Computed values

Within HSE06, Sr2LaF7 (space group R3m) is found to have a calculated bandgap of 7.90 eV. Within r2SCAN, monoclinic LaY3Ru (space group Cm) is found to have a mean atomic volume of 29.4 Å3/atom. cubic KTaF6 (space group Fm-3m) was studied in PBEsol, where its static k value equals 3.7. tetragonal Cu4S3Se (space group P-4m2) was studied in MACE-MPA-0 (machine-learned potential), where its ΔH_f equals -0.19 eV atom⁻¹. trigonal Y6MnSi2S14 (space group P3) (at 300 K) was studied in r2SCAN, where its wavenumber below which modes carry 50% of the heat in a polycrystal with 100 nm grains equals 51 cm-1 and its wavenumber below which modes carry 90% of the heat in a polycrystal with 100 nm grains equals 119 cm-1. In the lab, FeCrO3 (alloy, R-3c) shows a band gap of 1.67 eV (diffuse reflectance at room temperature). rhombohedral FeCrO3 (space group R-3) was studied in HSE06, where its calculated E_g^dir equals 2.82 eV. Within r2SCAN+rVV10, an InN(11-20)/Ba2ZnSb2(110) stack is found to have a separation work of 0.83 J m⁻², a shortest distance across the interface of 2.71 Å and an interface dipole of 2.11 eV. Within r2SCAN, Ti7SiN8 (space group Fm-3m) is found to have a zero-point volume expansion of 0.85 % of volume, a V(300 K) of 9.39 Å3/atom, a crystal density (300 K) of 5.25 g/cm3, a static-lattice bulk modulus of 286 GPa, a bulk modulus B at 0 K of 278 GPa and a bulk modulus B at room temperature of 274 GPa. Cu on the Ru site in tetragonal V5RuGe2 (space group P-4m2) (1 in 4) was studied in OFR2 (remark: doubtful: it includes the strain energy of another functional's geometry), where its energy of substitution equals 1.92 eV. Within r2SCAN+U, orthorhombic NaPbFeO4 (space group Pmc21) is found to have a formation energy relative to the convex hull of 27 meV per atom, a ρ of 6.90 g/cm3 and a formation energy E_f calculated with spin–orbit coupling (SOC) of -1.446 eV atom⁻¹. Holes in B20 RuGe (space group P213) was studied in r2SCAN + spin-orbit coupling (remark: The undoped crystal's own electrons and holes change the coefficient by 10 μV/K or more up to 10²⁰ per cm³ at 300 K, up to 10²¹ at 600 K and up to 10²¹ at 900 K, and the second set's often at heavier doping and lower temperature too. Those values, of which some even have their sign reversed, hang on the gap, and on giving electrons and holes the same relaxation time. HSE06 gives these bands a gap of 0.52 eV), where its (PF/τ)_max (300 K) equals 17 ×10¹⁰ W/(m K² s), its (PF/τ)_max (600 K) equals 23 ×10¹⁰ W/(m K² s) and its (PF/τ)_max (900 K) equals 12 ×10¹⁰ W/(m K² s). rhombohedral TlSrSCl (space group R3m) was studied in PBEsol, where its long-wavelength index of refraction (isotropic average) equals 2.150. The Al 2p3/2 XPS peak of sapphire (Al2O3) was studied in HSE06, where its core-electron binding energy (CEBE) measured from the VB top equals 70.90 eV. Within r2SCAN, LiPaUO6 (space group C2/m) is found to have a ΔH_f of -3.33 eV atom⁻¹. tetragonal Ca3AgAu2 (space group P4/mmm) was studied in r2SCAN, where its Ca–Au nearest-neighbor distance equals 3.10 Å and its Ca–Ag nearest-neighbor distance equals 3.20 Å. Within r2SCAN, orthorhombic LiRhPb2 (space group Cmcm) is found to have a ρ of 10.01 g/cm3, an E_coh per atom of 3.35 eV atom⁻¹ and a DOS(E_F) of 0.53 per eV per atom. orthorhombic PdPt2Bi (space group Imma) was studied in r2SCAN, where its ħω_p equals 3.34 eV, its Fermi velocity v_F (rms) equals 3.51 ×10⁵ m/s, its resistivity–mean free path product (ρλ) equals 17.6 ×10⁻¹⁶ Ω m², its smallest intraband plasma frequency equals 2.99 eV, its ħω_p (max) equals 3.64 eV and its resistivity scaling figure of merit ρλ for the best axis equals 17.4 ×10⁻¹⁶ Ω m². Within r2SCAN+rVV10, orthorhombic Ba2MgScSe5 (space group Cmc21) is found to have an average volume of barium atoms by Bader partitioning of 26.5 Å^3, an average volume of magnesium atoms by Bader partitioning of 6.6 Å^3, an average volume of scandium atoms by Bader partitioning of 11.2 Å^3 and an average volume of selenium atoms by Bader partitioning of 36.3 Å^3. orthorhombic KMgGaF6 (space group Imma) was studied in r2SCAN, where its average volume of potassium atoms by Bader partitioning equals 24.1 Å^3, its average volume of magnesium atoms by Bader partitioning equals 4.4 Å^3, its average volume of gallium atoms by Bader partitioning equals 6.3 Å^3 and its average volume of fluorine atoms by Bader partitioning equals 15.4 Å^3. Within r2SCAN+rVV10 shifted to the HSE06 gap, monoclinic C5H6N2O4 (space group C2/c) is found to have a direct-transition absorption onset at α = 1 × 10⁴ cm⁻¹ of 4.87 eV, a calculated absorption onset relative to the band gap of 0.02 eV, a direct-transition absorption onset at α = 10 × 10⁴ cm⁻¹ of 5.03 eV, a direct-transition absorption coefficient α(589 nm) of 0.00 per μm and a theoretical maximum power conversion efficiency of a 0.5 μm thick solar cell from direct absorption of 0.0 %. trigonal Hf3SSeTe4 (space group P3m1) (at 2 GPa) was studied in HSE06+D3(BJ), where its calculated bandgap equals 0.00 eV. monoclinic ZnFeSi2O6 (space group C2/c) (at 600 K) was studied in r2SCAN+U, where its cubic anharmonicity of the forces at classical thermal amplitudes as a percentage of the harmonic term equals 20, its four-phonon share of heat-carrying phonon scattering in per cent equals 14 and its coherences' conductivity κ_C as a percentage of total lattice thermal conductivity equals 25. Within r2SCAN, Ag7In2Ga2 (space group C2/m) is found to have an abs(C_Q) for Ga of 20.5 MHz and a highest nuclear quadrupole resonance frequency of gallium of 10.3 MHz. Within r2SCAN+rVV10, cubic Ag3InTiS4 (space group P-43m) is found to have a V_zz at the Ag nucleus of -4.16 ×10²¹ V/m², a silver electric field gradient (EFG) asymmetry parameter of 0.00, a V_zz at the In nucleus of 0.00 ×10²¹ V/m², a V_zz at the Ti nucleus of 0.00 ×10²¹ V/m², a V_zz at the S nucleus of -2.06 ×10²¹ V/m² and a sulfur electric field gradient (EFG) asymmetry parameter of 0.00. Within r2SCAN+rVV10, the monoclinic K2NdP2S7(10-3) surface (space group P21/c) (terminated by a half-occupied layer of S, with a half-occupied layer of K4S8, a half-occupied layer of S and P beneath) is found to have an outward displacement of the outermost S atoms relative to the slab centre of 0.11 Å. monoclinic Sc2NiGeSi (space group C2/m) was studied in r2SCAN, where its elastic constant C11 equals 203 GPa, its elastic constant C12 equals 83.8 GPa, its elastic constant C13 equals 72.5 GPa, its elastic constant C22 equals 221 GPa, its elastic constant C23 equals 64.3 GPa and its elastic constant C33 equals 217 GPa. tetragonal Ba3Cu2Fe2O5Se2 (space group I4/mmm) was studied in r2SCAN, where its elastic constant C11 equals 160 GPa, its elastic constant C12 equals 86.5 GPa, its elastic constant C13 equals 61.1 GPa, its elastic constant C33 equals 116 GPa, its elastic constant C44 equals 45.9 GPa and its elastic constant C66 equals 74.0 GPa. Within WC, Cs2RbScF6 (space group Fm-3m) is found to have a calculated bandgap of 6.57 eV. Within HSE06, rhombohedral Pt3TeS8 (space group R-3m) is found to have a calculated E_g^dir of 0.72 eV, a calculated fundamental gap including spin–orbit effects of 0.74 eV and a calculated smallest same-k valence-to-conduction gap with SOC of 0.77 eV. tetragonal BaSr4Te5 (space group I4/mmm) was studied in r2SCAN+rVV10, where its calculated smallest same-k valence-to-conduction gap with SOC equals 1.72 eV. monoclinic Tl2B2Se7 (space group C2/c) was studied in r2SCAN+rVV10, where its calculated bandgap equals 1.48 eV. orthorhombic MgLaAlO4 (space group Aem2) was studied in r2SCAN, where its m_e* equals 0.48 m_0.